DFT results

1. BaPd5 (0001) surface (space group P6/mmm), half a layer of BaPd2 termination above 3 Pd: DFT (r2SCAN) tensile surface stress averaged over directions 1.7 N/m
2. MgPdAu (space group Cmcm): DFT (r2SCAN) elastic constant (C44) 62.5 GPa, elastic constant (C55) 63.1 GPa, elastic constant (C66) 37.2 GPa
3. InNb3O9 (10-2) surface (space group P21), 2 O termination above 2 O and O, from the bulk band edges: DFT (r2SCAN) surface ionization energy 7.97 eV
4. rock-salt RbH (space group Fm-3m): DFT (PBE) volume 27.7 Å³/atom; vs measured: volume = 27.35 Å³/atom (298 K, diffraction)
5. CsRb2TaPo4 (space group I-42m): DFT (r2SCAN) lowest optical phonon at the zone centre (negative if imaginary) 28.13 cm⁻¹, mean electronic relative permittivity 4.950, long-wavelength refractive index (mean over directions) 2.225
6. Y2NiIr2 (space group C2/c): DFT (r2SCAN) absorption of a small sphere in water (400 to 700 nm) 16 μm²/μm³, absorption of a small sphere in water (700 to 1350 nm) 4.6 μm²/μm³
7. MgPdBi (space group F-43m): DFT (r2SCAN) plasma energy 6.0 eV, root mean square Fermi speed 0.91 ×10⁶ m/s, states of both spins at Fermi level 0.37 per eV per atom, electron phonon coupling lambda 0.35, transport electron phonon coupling 0.34, phonon energy below which half of the transport coupling lies 11 meV
8. YHfRh (space group Imma): DFT (r2SCAN) reflectance (450 nm) 50 %, reflectance (550 nm) 51 %, reflectance (633 nm) 54 %, reflectance (650 nm) 54 %
9. Pd3Te2 (space group R32): DFT (r2SCAN) highest phonon energy 25 meV
10. RbHgF3(110)/CuAlS2(110) heterostructure: r²SCAN+rVV10 with HSE06 band edges valence offset (film less substrate) -1.28 eV, conduction offset (film less substrate) -2.19 eV
11. Sc3ZrAlSi2Te (space group Cmcm): r²SCAN+rVV10 bulk modulus 78 GPa
12. EuPdTl2 (space group Cmcm): DFT (r2SCAN) states at the Fermi level 0.62 per eV per atom
13. SrCaS6 (space group P-4): hybrid DFT (HSE06) formation energy -1.03 eV/atom
14. scottyite (BaCu2Si2O7), (100) surface, O termination above half a layer of Ba2Si4, 2 O and 2 O: DFT (r2SCAN) moment within spheres of topmost atoms (Cu) 0.62 μB
15. Rb3BAs2 (space group C2/c), T = 300 K: r²SCAN+rVV10 median free path (heat carriers) 10 nm, median speed (heat carriers) 1.6 km/s, median lifetime (heat carriers) 5.7 ps
16. Mg(0001) contact to monolayer SnS2: r²SCAN+rVV10 (remark: the sheet didn't stay whole) unrelaxed work of separation 9.09 J/m², spacing 0.535 Å, work function of the contact 3.87 eV, change of vacuum level on adding the sheet 0.587 eV
17. Hg3O2(SO4) (space group P31): DFT (r2SCAN) hole mass (in the ab plane) 2.1 m_e, hole mass (along c) 8.9 m_e
18. Rb3CoO3 (space group P63/m): r²SCAN+U net magnetic moment 0.57 μB/atom
19. Rb2MgCdF6 (space group Fm-3m), +1.5% biaxial strain in the (001) plane: SevenNet-l3i5 (machine-learned potential) energy relative to the unstrained cell 2.595 meV/atom, mean in-plane stress, positive in tension 1.685 GPa
20. NbMoNi14 (space group P4/mmm): r²SCAN+SOC spin magnetisation 0.26 T
21. CaWF5 (space group P21/c): r²SCAN+U energy above hull 56 meV/atom, density 4.89 g/cm³
22. HgGaSTe (space group P-3m1): HSE06+D3(BJ) volume 24.0 Å³/atom
23. Sc2GaF9 (space group P-3m1): DFT (r2SCAN) field gradient Vzz (Sc) -0.20 ×10²¹ V/m², field gradient's asymmetry (Sc) 0.00, quadrupole coupling size (Sc) 1.07 MHz, highest NQR line (Sc) 0.230 MHz, field gradient Vzz (Ga) 0.27 ×10²¹ V/m², field gradient's asymmetry (Ga) 0.00
24. Pd3Ni3GeSi5 (space group P4mm), -1.2% [110] uniaxial strain: hybrid DFT (HSE06) volume 12.9 Å³/atom
25. Ti3C2Bi (space group P63/mmc): DFT (r2SCAN) states at the Fermi level 0.49 per eV per atom
26. Zr2CrCo3 (space group R-3m): DFT (r2SCAN) (remark: metallic, and in good metals electrons carry most of the heat) bulk over shear modulus 2.72, longitudinal sound speed 5.18 km/s, transverse sound speed 2.57 km/s, mean sound speed 2.89 km/s, Debye temperature 353 K, minimum lattice thermal conductivity 0.97 W/(m K)
27. Ba2Au7Bi (space group P-4m2): DFT (r2SCAN) states at the Fermi level 0.29 per eV per atom
28. Mo3Pd2 (space group I4/mmm), (103) surface: DFT (r2SCAN) work function 4.07 eV
29. RhNi2Ag3 (space group P4/mmm), on the lattice of RhNi2Zn3: hybrid DFT (HSE06) density of states within about 0.2 eV of the Fermi level 0.254 states/eV per atom, spin polarisation near the Fermi level -24.72 %, largest spin moment on one atom 0.829 μB
30. wolframite-type ScNbO4: hybrid DFT (HSE06) formation energy -3.22 eV/atom
31. Au2Br3Cl (space group Pm), at 4 GPa: rVV10 (remark: without LO-TO splitting) highest zone-center phonon frequency 228 cm-1
32. Ni8Cd (space group I4/mmm): HISS (remark: doubtful: the cell isn't fully relaxed) net magnetic moment 0.87 μB/atom